{"formula": "InₓGa₁₋ₓAs (x = 0.75)/In₀.₆₈₇₅Al₀.₃₁₂₅As₀.₆₂₅Sb₀.₃₇₅ grown on GaSb(001)", "xc": "HSE06 with spin–orbit coupling", "conduction band offset ΔEc (positive if lower in In₀.₇₅Ga₀.₂₅As) [eV]": 0.548, "valence band offset ΔEv (positive if lower in In₀.₆₈₇₅Al₀.₃₁₂₅As₀.₆₂₅Sb₀.₃₇₅) [eV]": -0.125, "theoretical bandgap of In₀.₇₅Ga₀.₂₅As [eV]": 0.194, "theoretical bandgap of In₀.₆₈₇₅Al₀.₃₁₂₅As₀.₆₂₅Sb₀.₃₇₅ [eV]": 0.617}
{"formula": "rhombohedral Tl₂FeHfO₆", "sg": "R3, rhombohedral", "xc": "HSE", "theoretical minimum vertical gap between the valence and conduction bands [eV]": 0.92}
{"formula": "cubic Fe₂₀Al₃B₆", "sg": "Fm-3m, cubic", "xc": "r²SCAN", "elastic shear modulus [GPa]": 88, "Young modulus [GPa]": 227}
{"formula": "orthorhombic Ba₃ReN₄", "sg": "Pmn2₁, orthorhombic", "xc": "r²SCAN", "electric field gradient (EFG) Vzz at rhenium nuclei [×10²¹ V/m²]": 15.3, "EFG asymmetry parameter η at the Re site": 0.04, "Re NQCC (absolute value) [MHz]": 716, "position of the highest-frequency peak in the rhenium NQR spectrum [MHz]": 215}
{"formula": "triclinic Sr₂B₅O₉(OH)·H₂O", "sg": "P1, triclinic", "xc": "r²SCAN", "remark": "signs depend on the cell's orientation", "e11 [C m⁻²]": 0.36, "e12 [C m⁻²]": 0.00, "e13 [C m⁻²]": 0.10, "e14 [C m⁻²]": 0.10, "e15 [C m⁻²]": 0.09, "e16 [C m⁻²]": -0.21}
{"formula": "triclinic CuMg₂As₂O₈", "sg": "P-1, triclinic", "xc": "HSE", "highest spin magnetic moment among all atomic sites [μB]": 0.747}
{"formula": "Pnma TiSi(110) on Fm-3m AgCl(100)", "xc": "r2SCAN+rVV10 with HSE06 band edges", "remark": "this method failed a lab check: a barrier's change between two metals on one substrate", "φBn [eV]": 0.62, "φBp [eV]": 1.74}
{"formula": "monoclinic Ta₂WGe₃Si₃", "sg": "C2, monoclinic", "xc": "r²SCAN", "lattice parameter along the a axis [Å]": 4.810, "lattice parameter b [Å]": 8.417, "c [Å]": 6.612}
{"formula": "rhombohedral Lu₃AlO₆", "sg": "R-3, rhombohedral", "case": "(11-20) slab, terminated by half a layer of O, with Lu beneath, from the bulk band edges", "xc": "HSE", "surface electron affinity (EA) [eV]": 0.3}
{"formula": "SrCa7Mn6Al2O20", "sg": "P1", "xc": "r2SCAN+U", "occupation n_3d per Mn atom": 4.9, "barycentre of the filled part of the Mn 3d band referenced to the valence band edge Ev [eV]": -3.68, "occupation n_3p per Al atom": 0.8, "barycentre of the filled part of the Al 3p band referenced to the valence band edge Ev [eV]": -3.61, "occupation n_2p per O atom": 5.2, "barycentre of the filled part of the O 2p band referenced to the valence band edge Ev [eV]": -2.86}
{"formula": "tetragonal Yb₃SbIBr₂", "sg": "P4/mmm, tetragonal", "xc": "r2SCAN+rVV10", "solar absorptivity of the opaque material [%]": 79, "visible light transmission (VLT) through a 10 nm film [%]": 67, "hyperbolic window width [eV]": 0.00, "avg. Im ε_inter for λ from 800 to 2500 nm": 4.9}
{"formula": "V2FeNi9", "sg": "P4/mmm", "xc": "r²SCAN", "bare plasma frequency ωpl [eV]": 2.57, "rms Fermi velocity ⟨v_F²⟩^(1/2) [×10⁵ m/s]": 2.05, "figure of merit ρ0λ [×10⁻¹⁶ Ω m²]": 18.7, "smallest intraband plasma frequency [eV]": 2.07, "maximum plasma energy ħω_p [eV]": 2.79, "ρλ product along the best axis [×10⁻¹⁶ Ω m²]": 16.1}
{"formula": "Ti₆O (0001) deposited on CsS (010)", "xc": "r2SCAN+rVV10", "remark": "this method failed a lab check: work of separation", "ideal work of separation (W_sep) [J/m²]": 1.44}
{"formula": "monoclinic BaCu₃As₂", "sg": "C2/m, monoclinic", "xc": "r²SCAN", "mean atomic volume [A^3/atom]": 19}
{"formula": "nickel monoboride (010) deposited on vanadium aluminum carbide (0001)", "xc": "r2SCAN+rVV10", "ideal work of separation (W_sep) [J/m²]": 4.46, "shortest nearest-neighbor distance across the interface [Å]": 2.15, "work function difference (NiB minus V₂AlC) [eV]": 0.25}
{"formula": "tetragonal Cs₃MgH₅", "sg": "I4/mcm, tetragonal", "case": "(110) slab, Cs₂H₂-terminated, with Cs beneath, from the bulk band edges", "xc": "r²SCAN", "surface electron affinity (EA) [eV]": 0.6}
{"formula": "trigonal LaAlN₂", "sg": "P3₁21, trigonal", "case": "(11-21) slab", "xc": "r²SCAN", "remark": "may be polar", "surface energy γ [J/m²]": 1.8}
{"formula": "HfGa2-type TiAl₂", "xc": "GGA-PBEsol", "density of electronic states g(E) within roughly 0.4 eV on either side of the Fermi level [states/eV per atom]": 0.458}
{"formula": "tetragonal Ag₂MgSiSe₄", "sg": "I-42m, tetragonal", "case": "at T = 300 K", "xc": "r2SCAN+rVV10", "frequency at 50% cumulative lattice thermal conductivity [cm^-1]": 45, "frequency at 90% cumulative lattice thermal conductivity [cm^-1]": 145}
{"formula": "tetragonal In₂TeS₄", "sg": "I4/m, tetragonal", "xc": "r²SCAN", "mean atomic volume [A^3/atom]": 27}
{"formula": "BaPt2As", "sg": "I-42d", "case": "-3% uniaxial strain along [110], other dimensions held", "xc": "r2SCAN+SOC", "theoretical band gap Eg [eV]": 0.0}
{"formula": "LiNbO3-type ZnSnO3", "sg": "R3c", "xc": "r²SCAN", "effective mass of electrons in the (001) plane [m_e]": 0.23, "electron effective mass me* along the c direction [m_e]": 0.23}
{"formula": "trigonal MgBeZnSe₃", "sg": "P3m1, trigonal", "xc": "r²SCAN", "theoretical band gap Eg [eV]": 2.8}
{"formula": "triclinic MgFe(CO₃)₂", "sg": "P-1, triclinic", "xc": "r2SCAN+U and HSE06", "strongest IR peak position [cm^-1]": 1431, "IIR of the strongest band [km/mol]": 2855, "sum of infrared (IR) band intensities [km/mol]": 7612, "highest polar LO phonon frequency [cm^-1]": 1598}
{"formula": "tetragonal Rb₃CdBr₅", "sg": "I4/mcm, tetragonal", "xc": "r2SCAN+rVV10", "occupation n_4p per Rb atom": 6.0, "barycentre of the filled part of the Rb 4p band referenced to the valence band edge Ev [eV]": -9.58, "occupation n_4d per Cd atom": 10, "barycentre of the filled part of the Cd 4d band referenced to the valence band edge Ev [eV]": -7.61, "occupation n_4p per Br atom": 5.7, "barycentre of the filled part of the Br 4p band referenced to the valence band edge Ev [eV]": -1.43}
{"formula": "monoclinic YBiTe₃", "sg": "P2₁/m, monoclinic", "xc": "a fit to the RPA's screening (on r2SCAN's bands)", "screening parameter μ [Å⁻¹]": 1.16}
{"formula": "monoclinic B₃AsO₆", "sg": "C2, monoclinic", "xc": "r²SCAN", "ΔEf [eV atom⁻¹]": -2.2}
{"formula": "monoclinic Sr₂MnNpO₆", "sg": "P2₁/c, monoclinic", "xc": "r2SCAN+U", "ΔEf [eV atom⁻¹]": -3.0}
{"formula": "LiMgCr(PO4)2", "sg": "Cm", "case": "temperature: 300", "xc": "Boltzmann equation in r2SCAN+U", "mean relative phonon linewidth at room temperature (BTE, r2SCAN+U) [%]": 1.93, "relative contribution of phonon coherences to the lattice thermal conductivity at room temperature (BTE, r2SCAN+U) [%]": 4.35}
{"formula": "hexagonal Zn(NO₂)F₃", "sg": "P6₃/m, hexagonal", "xc": "r2SCAN+rVV10", "K0 [GPa]": 31}
{"formula": "hexagonal Rb₃Cr₂Br₉", "sg": "P6₃/mmc, hexagonal", "xc": "r2SCAN+U+rVV10", "mean atomic volume [A^3/atom]": 30}
{"formula": "tetragonal niobium monoarsenide", "sg": "I4₁md, tetragonal", "case": "-0.75% uniaxial strain parallel to [110]", "lab value": "unstrained NbAs (I41md): volume = 17.39 Å³/atom (diffraction)", "xc": "HSE", "mean atomic volume [A^3/atom]": 17}